{"formula": "magnesium hafnium silicide (MgHfSi)", "sg": "P4/nmm", "xc": "a learned potential, quasi-harmonic to first order, on a structure that the potential relaxed and DFT didn't", "mean linear thermal expansivity at room temperature calculated with a machine-learned force field (MLFF) [ppm/°C]": 10.3, "mean αL (ML potential, 300–1000 K) [ppm/°C]": 11.1, "average Grüneisen parameter at room temperature from a machine-learning potential": 1.58, "(∂P/∂T)_V at room temperature from a machine-learned interatomic potential [MPa/K]": 3.28, "lattice thermal expansion coefficient (1/a)(da/dT) at room temperature with an ML potential [ppm/°C]": 8.0, "linear thermal expansion coefficient along the b axis at room temperature from a machine-learned potential [ppm/°C]": 8.0}
{"formula": "Ir-In-Pb compound Ir₃In₃Pb₄", "sg": "Im-3m", "xc": "a learned potential, quasi-harmonic to first order, on a structure that the potential relaxed and DFT didn't", "mean linear thermal expansivity at room temperature calculated with a machine-learned force field (MLFF) [ppm/°C]": 11.2, "mean αL (ML potential, 300–1000 K) [ppm/°C]": 11.4, "average Grüneisen parameter at room temperature from a machine-learning potential": 1.99, "(∂P/∂T)_V at room temperature from a machine-learned interatomic potential [MPa/K]": 3.68, "lattice thermal expansion coefficient (1/a)(da/dT) at room temperature with an ML potential [ppm/°C]": 11.2, "linear thermal expansion coefficient along the b axis at room temperature from a machine-learned potential [ppm/°C]": 11.2}
{"formula": "BaSrPt", "sg": "R3m", "xc": "a learned potential, quasi-harmonic to first order, on a structure that the potential relaxed and DFT didn't", "mean linear thermal expansivity at room temperature calculated with a machine-learned force field (MLFF) [ppm/°C]": 11.9, "mean αL (ML potential, 300–1000 K) [ppm/°C]": 12.1, "average Grüneisen parameter at room temperature from a machine-learning potential": 0.66, "(∂P/∂T)_V at room temperature from a machine-learned interatomic potential [MPa/K]": 0.67, "lattice thermal expansion coefficient (1/a)(da/dT) at room temperature with an ML potential [ppm/°C]": 11.9, "linear thermal expansion coefficient along the b axis at room temperature from a machine-learned potential [ppm/°C]": 11.9}
{"formula": "Na-Ca-Al compound NaCa₂Al₃", "sg": "P6₃/mmc", "xc": "PET-OMat, quasi-harmonic to first order (on a structure that the potential relaxed and DFT didn't)", "mean linear thermal expansivity at room temperature calculated with a machine-learned force field (MLFF) [ppm/°C]": 24.7, "lattice thermal expansion coefficient (1/a)(da/dT) at room temperature with an ML potential [ppm/°C]": 33.2, "linear thermal expansion coefficient along the b axis at room temperature from a machine-learned potential [ppm/°C]": 33.2, "αc (300 K, MLIP) [ppm/°C]": 7.8}
{"formula": "Ba-Zn-Bi compound Ba₂ZnBi₂", "sg": "Ibam", "xc": "PET-OMAD, quasi-harmonic to first order (on a structure that the potential relaxed and DFT didn't)", "mean linear thermal expansivity at room temperature calculated with a machine-learned force field (MLFF) [ppm/°C]": 20.5, "lattice thermal expansion coefficient (1/a)(da/dT) at room temperature with an ML potential [ppm/°C]": 18.8, "linear thermal expansion coefficient along the b axis at room temperature from a machine-learned potential [ppm/°C]": 21.8, "αc (300 K, MLIP) [ppm/°C]": 20.8}
{"formula": "potassium copper indium sulfide (KCuIn₂S₄)", "sg": "I-4m2", "xc": "PET-MAD, quasi-harmonic to first order, on a structure that the potential relaxed and DFT didn't", "mean linear thermal expansivity at room temperature calculated with a machine-learned force field (MLFF) [ppm/°C]": 13.3, "mean αL (ML potential, 300–1000 K) [ppm/°C]": 14.1, "average Grüneisen parameter at room temperature from a machine-learning potential": 1.13, "(∂P/∂T)_V at room temperature from a machine-learned interatomic potential [MPa/K]": 1.82, "lattice thermal expansion coefficient (1/a)(da/dT) at room temperature with an ML potential [ppm/°C]": 13.7, "linear thermal expansion coefficient along the b axis at room temperature from a machine-learned potential [ppm/°C]": 13.7}
{"formula": "holmium technetium boride (HoTcB₂)", "sg": "Pnma", "xc": "a learned potential, quasi-harmonic to first order, on a structure that the potential relaxed and DFT didn't", "mean linear thermal expansivity at room temperature calculated with a machine-learned force field (MLFF) [ppm/°C]": 6.1, "mean αL (ML potential, 300–1000 K) [ppm/°C]": 7.2, "average Grüneisen parameter at room temperature from a machine-learning potential": 1.40, "(∂P/∂T)_V at room temperature from a machine-learned interatomic potential [MPa/K]": 3.60, "lattice thermal expansion coefficient (1/a)(da/dT) at room temperature with an ML potential [ppm/°C]": 6.5, "linear thermal expansion coefficient along the b axis at room temperature from a machine-learned potential [ppm/°C]": 6.0}
{"formula": "Sc₂CSb", "sg": "P6₃/mmc", "xc": "a learned potential, quasi-harmonic to first order, on a structure that the potential relaxed and DFT didn't", "mean linear thermal expansivity at room temperature calculated with a machine-learned force field (MLFF) [ppm/°C]": 11.0, "mean αL (ML potential, 300–1000 K) [ppm/°C]": 11.9, "average Grüneisen parameter at room temperature from a machine-learning potential": 1.77, "(∂P/∂T)_V at room temperature from a machine-learned interatomic potential [MPa/K]": 3.53, "lattice thermal expansion coefficient (1/a)(da/dT) at room temperature with an ML potential [ppm/°C]": 11.0, "linear thermal expansion coefficient along the b axis at room temperature from a machine-learned potential [ppm/°C]": 11.0}
{"formula": "Lu-Ni-Cd compound LuNiCd₂", "sg": "Cmcm", "xc": "a learned potential, quasi-harmonic to first order, on a structure that the potential relaxed and DFT didn't", "mean linear thermal expansivity at room temperature calculated with a machine-learned force field (MLFF) [ppm/°C]": 15.2, "average Grüneisen parameter at room temperature from a machine-learning potential": 1.84, "(∂P/∂T)_V at room temperature from a machine-learned interatomic potential [MPa/K]": 3.86, "lattice thermal expansion coefficient (1/a)(da/dT) at room temperature with an ML potential [ppm/°C]": 7.1, "linear thermal expansion coefficient along the b axis at room temperature from a machine-learned potential [ppm/°C]": 17.5, "αc (300 K, MLIP) [ppm/°C]": 20.9}
{"formula": "ZrGeSb", "sg": "P4/nmm", "xc": "PET-OMAD, quasi-harmonic to first order (on a structure that the potential relaxed and DFT didn't)", "mean linear thermal expansivity at room temperature calculated with a machine-learned force field (MLFF) [ppm/°C]": 11.0, "mean αL (ML potential, 300–1000 K) [ppm/°C]": 11.4, "average Grüneisen parameter at room temperature from a machine-learning potential": 1.70, "lattice thermal expansion coefficient (1/a)(da/dT) at room temperature with an ML potential [ppm/°C]": 13.1, "linear thermal expansion coefficient along the b axis at room temperature from a machine-learned potential [ppm/°C]": 13.1, "αc (300 K, MLIP) [ppm/°C]": 6.7}
{"formula": "MnO₂ (manganese(IV) oxide)", "sg": "P2/m", "xc": "PET-OMat, quasi-harmonic to first order (on a structure that the potential relaxed and DFT didn't)", "mean linear thermal expansivity at room temperature calculated with a machine-learned force field (MLFF) [ppm/°C]": 5.5, "mean αL (ML potential, 300–1000 K) [ppm/°C]": 7.5, "average Grüneisen parameter at room temperature from a machine-learning potential": 0.46, "measured": "MnO2 (P42/mnm): linear thermal expansion coefficient = 8.53 10⁻⁶/K (powder, 298 to 673 K, high-temperature in situ X-ray diffraction in air)"}
{"formula": "Na₂ZnGeSe₄", "sg": "I-42m", "xc": "PET-MAD, quasi-harmonic to first order (on a structure that the potential relaxed and DFT didn't)", "mean linear thermal expansivity at room temperature calculated with a machine-learned force field (MLFF) [ppm/°C]": 34.5, "average Grüneisen parameter at room temperature from a machine-learning potential": 1.75, "lattice thermal expansion coefficient (1/a)(da/dT) at room temperature with an ML potential [ppm/°C]": 48.4, "linear thermal expansion coefficient along the b axis at room temperature from a machine-learned potential [ppm/°C]": 48.4, "αc (300 K, MLIP) [ppm/°C]": 6.8}
{"formula": "Pr-Mg-Cu compound Pr₂MgCu₆", "sg": "C2/m", "xc": "a learned potential, quasi-harmonic to first order, on a structure that the potential relaxed and DFT didn't", "mean linear thermal expansivity at room temperature calculated with a machine-learned force field (MLFF) [ppm/°C]": 17.8, "mean αL (ML potential, 300–1000 K) [ppm/°C]": 18.3, "average Grüneisen parameter at room temperature from a machine-learning potential": 1.78, "(∂P/∂T)_V at room temperature from a machine-learned interatomic potential [MPa/K]": 4.17}
{"formula": "lutetium iron boride (LuFe₂B₆)", "sg": "Immm", "xc": "a learned potential, quasi-harmonic to first order, on a structure that the potential relaxed and DFT didn't", "mean linear thermal expansivity at room temperature calculated with a machine-learned force field (MLFF) [ppm/°C]": 6.8, "mean αL (ML potential, 300–1000 K) [ppm/°C]": 8.8, "average Grüneisen parameter at room temperature from a machine-learning potential": 1.49, "(∂P/∂T)_V at room temperature from a machine-learned interatomic potential [MPa/K]": 4.64, "lattice thermal expansion coefficient (1/a)(da/dT) at room temperature with an ML potential [ppm/°C]": 3.6, "linear thermal expansion coefficient along the b axis at room temperature from a machine-learned potential [ppm/°C]": 11.5}
{"formula": "Cs₄FeS₂I₂", "sg": "Immm", "xc": "a learned potential, quasi-harmonic to first order, on a structure that the potential relaxed and DFT didn't", "mean linear thermal expansivity at room temperature calculated with a machine-learned force field (MLFF) [ppm/°C]": 43.8, "average Grüneisen parameter at room temperature from a machine-learning potential": 1.72, "(∂P/∂T)_V at room temperature from a machine-learned interatomic potential [MPa/K]": 1.71, "lattice thermal expansion coefficient (1/a)(da/dT) at room temperature with an ML potential [ppm/°C]": 43.7, "linear thermal expansion coefficient along the b axis at room temperature from a machine-learned potential [ppm/°C]": 45.3, "αc (300 K, MLIP) [ppm/°C]": 42.5}
{"formula": "NiAlSi₂P₄", "sg": "I-42m", "xc": "a learned potential, quasi-harmonic to first order, on a structure that the potential relaxed and DFT didn't", "mean linear thermal expansivity at room temperature calculated with a machine-learned force field (MLFF) [ppm/°C]": 3.7, "mean αL (ML potential, 300–1000 K) [ppm/°C]": 4.8, "average Grüneisen parameter at room temperature from a machine-learning potential": 0.60, "(∂P/∂T)_V at room temperature from a machine-learned interatomic potential [MPa/K]": 1.15, "lattice thermal expansion coefficient (1/a)(da/dT) at room temperature with an ML potential [ppm/°C]": 4.1, "linear thermal expansion coefficient along the b axis at room temperature from a machine-learned potential [ppm/°C]": 4.1}
{"formula": "Zr3V2Ge3B", "sg": "P63/mcm", "xc": "a learned potential, quasi-harmonic to first order, on a structure that the potential relaxed and DFT didn't", "mean linear thermal expansivity at room temperature calculated with a machine-learned force field (MLFF) [ppm/°C]": 7.3, "mean αL (ML potential, 300–1000 K) [ppm/°C]": 7.9, "average Grüneisen parameter at room temperature from a machine-learning potential": 1.47, "(∂P/∂T)_V at room temperature from a machine-learned interatomic potential [MPa/K]": 3.43, "lattice thermal expansion coefficient (1/a)(da/dT) at room temperature with an ML potential [ppm/°C]": 7.4, "linear thermal expansion coefficient along the b axis at room temperature from a machine-learned potential [ppm/°C]": 7.4}
{"formula": "In₄Te₃ (tetraindium tritelluride)", "sg": "I-43d", "xc": "a learned potential, quasi-harmonic to first order, on a structure that the potential relaxed and DFT didn't", "mean linear thermal expansivity at room temperature calculated with a machine-learned force field (MLFF) [ppm/°C]": 25.8, "average Grüneisen parameter at room temperature from a machine-learning potential": 2.20, "(∂P/∂T)_V at room temperature from a machine-learned interatomic potential [MPa/K]": 3.06, "lattice thermal expansion coefficient (1/a)(da/dT) at room temperature with an ML potential [ppm/°C]": 25.8, "linear thermal expansion coefficient along the b axis at room temperature from a machine-learned potential [ppm/°C]": 25.8, "αc (300 K, MLIP) [ppm/°C]": 25.8}
{"formula": "potassium indium telluride (KInTe₂)", "sg": "I4/mcm", "xc": "PET-OMAD, quasi-harmonic to first order (on a structure that the potential relaxed and DFT didn't)", "mean linear thermal expansivity at room temperature calculated with a machine-learned force field (MLFF) [ppm/°C]": 18.4, "average Grüneisen parameter at room temperature from a machine-learning potential": 0.85, "lattice thermal expansion coefficient (1/a)(da/dT) at room temperature with an ML potential [ppm/°C]": 16.8, "linear thermal expansion coefficient along the b axis at room temperature from a machine-learned potential [ppm/°C]": 16.8, "αc (300 K, MLIP) [ppm/°C]": 21.5}
{"formula": "lanthanum beryllium carbide (LaBeC₅)", "sg": "Amm2", "xc": "a learned potential, quasi-harmonic to first order, on a structure that the potential relaxed and DFT didn't", "mean linear thermal expansivity at room temperature calculated with a machine-learned force field (MLFF) [ppm/°C]": 4.9, "mean αL (ML potential, 300–1000 K) [ppm/°C]": 6.1, "average Grüneisen parameter at room temperature from a machine-learning potential": 0.92, "(∂P/∂T)_V at room temperature from a machine-learned interatomic potential [MPa/K]": 1.72, "lattice thermal expansion coefficient (1/a)(da/dT) at room temperature with an ML potential [ppm/°C]": 13.5, "linear thermal expansion coefficient along the b axis at room temperature from a machine-learned potential [ppm/°C]": 1.6}
{"formula": "Li4ZnP2", "sg": "R3m", "xc": "a learned potential, quasi-harmonic to first order, on a structure that the potential relaxed and DFT didn't", "mean linear thermal expansivity at room temperature calculated with a machine-learned force field (MLFF) [ppm/°C]": 21.3, "average Grüneisen parameter at room temperature from a machine-learning potential": 1.37, "(∂P/∂T)_V at room temperature from a machine-learned interatomic potential [MPa/K]": 3.31, "lattice thermal expansion coefficient (1/a)(da/dT) at room temperature with an ML potential [ppm/°C]": 19.6, "linear thermal expansion coefficient along the b axis at room temperature from a machine-learned potential [ppm/°C]": 19.6, "αc (300 K, MLIP) [ppm/°C]": 24.6}
{"formula": "La-Ru-Pd-Ga compound LaRu₆Pd₂Ga₈", "sg": "I4/mmm", "xc": "a learned potential, quasi-harmonic to first order, on a structure that the potential relaxed and DFT didn't", "mean linear thermal expansivity at room temperature calculated with a machine-learned force field (MLFF) [ppm/°C]": 10.9, "mean αL (ML potential, 300–1000 K) [ppm/°C]": 11.4, "average Grüneisen parameter at room temperature from a machine-learning potential": 2.09, "(∂P/∂T)_V at room temperature from a machine-learned interatomic potential [MPa/K]": 5.36, "lattice thermal expansion coefficient (1/a)(da/dT) at room temperature with an ML potential [ppm/°C]": 8.1, "linear thermal expansion coefficient along the b axis at room temperature from a machine-learned potential [ppm/°C]": 8.1}
{"formula": "B20 PdGa", "xc": "a learned potential, quasi-harmonic to first order, on a structure that the potential relaxed and DFT didn't", "mean linear thermal expansivity at room temperature calculated with a machine-learned force field (MLFF) [ppm/°C]": 12.9, "mean αL (ML potential, 300–1000 K) [ppm/°C]": 13.3, "average Grüneisen parameter at room temperature from a machine-learning potential": 2.15, "(∂P/∂T)_V at room temperature from a machine-learned interatomic potential [MPa/K]": 5.83, "lattice thermal expansion coefficient (1/a)(da/dT) at room temperature with an ML potential [ppm/°C]": 12.9, "linear thermal expansion coefficient along the b axis at room temperature from a machine-learned potential [ppm/°C]": 12.9}
{"formula": "magnesium nickel boride (MgNi₃B)", "sg": "Pm-3m", "xc": "PET-OMat, quasi-harmonic to first order (on a structure that the potential relaxed and DFT didn't)", "mean linear thermal expansivity at room temperature calculated with a machine-learned force field (MLFF) [ppm/°C]": 9.7, "mean αL (ML potential, 300–1000 K) [ppm/°C]": 11.0, "average Grüneisen parameter at room temperature from a machine-learning potential": 1.46, "lattice thermal expansion coefficient (1/a)(da/dT) at room temperature with an ML potential [ppm/°C]": 9.7, "linear thermal expansion coefficient along the b axis at room temperature from a machine-learned potential [ppm/°C]": 9.7, "αc (300 K, MLIP) [ppm/°C]": 9.7}